DFT results

Within r²SCAN, Y2Ru2Ge2C in C2/m is found to have a states at the Fermi level per eV per atom of its element (Y 4d) of 0.64, a states at the Fermi level per eV per atom of its element (Ru 4d) of 0.64, a states at the Fermi level per eV per atom of its element (Ge 4s) of 0.028, a states at the Fermi level per eV per atom of its element (Ge 4p) of 0.25 and a states at the Fermi level per eV per atom of its element (C 2p) of 0.17.
InSe(0001) [P-6m2] on a WS2(0001) substrate was studied in r2SCAN+rVV10 with HSE06 band edges, where its valence offset (film less substrate) equals -0.182 eV and its conduction offset (film less substrate) equals -0.585 eV.
Ag2Rh2TiS6 in C2/m was studied in r²SCAN, where its electrons per atom (filled shells, S 3p) equals 4.6 and its band centre from the valence band top (filled shells, S 3p) equals -3.59 eV.
PbGd2O2 in I4/mmm was studied in r²SCAN, where its sizes of spin moments (with spin-orbit coupling, Gd) equals 6.81 μB.
Within r2SCAN+rVV10, Fr3TlAs in Cmcm is found to have a volume of 50.8 Å³ per atom.
YNi2 in P6/mmm was studied in r2SCAN + spin-orbit coupling, where its magnetic anisotropy constant equals 0.68 MJ/m³ and its magnetic anisotropy energy equals 0.11 meV per magnetic atom.
Within PBEsol, Na2SrCdSb2 in P-4m2 is found to have a bulk modulus of 23 GPa.
LaMn2Ni3 in Cmmm was studied in r²SCAN, where its largest atomic moment equals 3.70 μB, its magnetisation equals 0.00 T, its size of the spin polarisation at Fermi level equals 0.00 % and its lead of parallel spins over the best other order equals -22 meV per magnetic atom. Measurements on LaMn2Ni3 (alloy, P6/mmm) find an ordered moment of 2.45 μB (for Mn, 30 K, neutron powder diffraction).
Within MACE-MPA-0 (machine-learned potential), SrMg2H6 in P4/mmm (at 4 GPa) is found to have a lowest optical phonon at the zone centre (negative if imaginary) of 158.1 cm⁻¹.
Within r2SCAN+U and HSE06, CrMoO4 in I41md is found to have a strongest infrared line of 564 cm-1, a strongest infrared line's intensity of 2050 km/mol, a total infrared intensity of 7850 km/mol and a highest polar longitudinal frequency of 787 cm-1.
Er3Os in Pnma was studied in r²SCAN, where its reflectance (450 nm) equals 51 %, its reflectance (550 nm) equals 52 %, its reflectance (633 nm) equals 51 % and its reflectance (650 nm) equals 51 %.
Ni3In2Bi in P6/mmm ((0001) plane strained biaxially by +2.25%) was studied in MACE-MPA-0 (machine-learned potential), where its energy relative to the unstrained cell equals 8.434 meV/atom and its mean in-plane stress, positive in tension equals 3.122 GPa.
Within r²SCAN, Sc10Ga3Te3 in P-62m is found to have a plasma frequency of 1.63 eV, a rms Fermi velocity of 1.92 ×10⁵ m/s, a resistivity times mean free path of 40.0 ×10⁻¹⁶ Ω m², a lowest plasma frequency of 1.49 eV, a highest plasma frequency of 1.87 eV and a resistivity times mean free path along best axis of 34.3 ×10⁻¹⁶ Ω m².
Within r2SCAN+U, CuSn(SO4)2 in P-1 is found to have a nearest neighbours (S–O) of 1.47 Å, a nearest neighbours (Cu–O) of 1.98 Å and a nearest neighbours (Sn–O) of 2.72 Å.
Within HSE06, L10 manganese aluminum ((110) biaxial strain, ε∥ = -2.4%, ε⊥ = 0) (remark: doubtful) is found to have a lowest optical phonon at the zone centre (negative if imaginary) of 262.1 cm⁻¹.
the CaSe(100)/BaMg2Bi2(0001) interface, fit 2 was studied in r2SCAN+rVV10, where its work of separation equals 0.744 J/m², its shortest distance across equals 2.67 Å and its interface dipole equals -0.727 eV.